First-principles data

- (10-10) hexagonal Dy3CuGeS7 surface (P6_3), S-terminated, with S and Dy beneath: DFT (r2SCAN) (remark: 4f levels left out) scalar surface stress ½ Tr f (positive if tensile) 1.1 N/m
- CuSnP2 (I-42d): DFT (r2SCAN) lightness (L*) 56, a* value -6, CIELAB b* -9, CIELAB chroma C* 11
- LaRh4Hg (F-43m): PBEsol+DMFT maximum dynamically screened moment of a d shell in the paramagnetic state 0.171 μB, max. d-shell μ_inst 1.254 μB, quasiparticle mass enhancement 1.252
- tetragonal Pd12InSn3 (P4/mmm): DFT (r2SCAN) C_abs/V of a small sphere in water (400–700 nm) 14 μm²/μm³, C_abs/V of a small sphere in water (700–1350 nm) 2.7 μm²/μm³
- trigonal HfMoS3Te (P3m1): rVV10 Hill shear modulus 12.70 GPa, VRH Young's modulus 34.63 GPa, elastic tensor component C11 86.19 GPa, elastic tensor component C12 60.99 GPa, elastic tensor component C13 14.93 GPa, elastic tensor component C33 55.59 GPa
- tetragonal V5Ge2As (I4/mcm): DFT (r2SCAN) real relative permittivity (n² − k²) at 633 nm 1.6, imaginary part of the dielectric function at 633 nm 22
- monoclinic Sb3AlNAs3 (Cm): SOGGA volume per atom 23.3 A^3/atom
- CaGa4O7 (C2/c): DFT (PBEsol) volume per atom 13.6 A^3/atom; vs observed: volume = 13.36 Å³/atom (diffraction)
- monoclinic CdHF3 (P2_1/c): DFT (r2SCAN) electric field gradient Vzz at Cd -6.50 ×10²¹ V/m², asymmetry parameter of the electric field gradient at Cd 0.66, electric field gradient Vzz at H 1.60 ×10²¹ V/m², asymmetry parameter of the electric field gradient at H 0.02, absolute value of the nuclear quadrupole coupling constant of hydrogen 0.110 MHz, highest H NQR frequency 0.083 MHz
- orthorhombic CdBeSe2 (Pna2_1): DFT (r2SCAN) (remark: signs depend on the cell's orientation) lattice contribution to the linear electro-optic coefficient r33 0.14 pm/V, lattice contribution to the linear electro-optic coefficient r23 -0.40 pm/V, lattice contribution to the linear electro-optic coefficient r42 -0.09 pm/V, lattice contribution to the linear electro-optic coefficient r51 -0.24 pm/V, lattice contribution to the linear electro-optic coefficient r13 0.05 pm/V
- tetragonal Rb2KZn2F7 (I4/mmm): DFT (r2SCAN) nearest-neighbour bond length d(Zn–F) 2.01 Å, nearest-neighbour bond length d(Rb–F) 2.84 Å, nearest-neighbour bond length d(K–F) 2.85 Å
- MgCu2ZrTe4 (I-42m): optB88-vdW (remark: doubtful: it includes the strain energy of another functional's geometry) ΔEf -0.45 eV atom⁻¹
- orthorhombic Mg2InPN4 (Pmn2_1), zinc at the indium position: r²SCAN with HSE06 band edges (remark: further charges may be stable) acceptor level (-1/0) above Ev 0.77 eV, acceptor level (-1/0) below Ec 2.45 eV
- trigonal GdSiI (P-3m1): r²SCAN+rVV10 average QTAIM charge of Gd 1.55 e, average QTAIM charge of Si -0.89 e, average QTAIM charge of I -0.67 e
- tetragonal Ti5FeRh4 (P4/mmm): DFT (r2SCAN) ε2^inter(3 eV) 21, ε2^inter(5 eV) 13
- rhombohedral Cd2Sc3AlO8 (R-3m), on the lattice of Zn2Sc3AlO8: DFT (r2SCAN) electron effective mass m* 0.40 m_0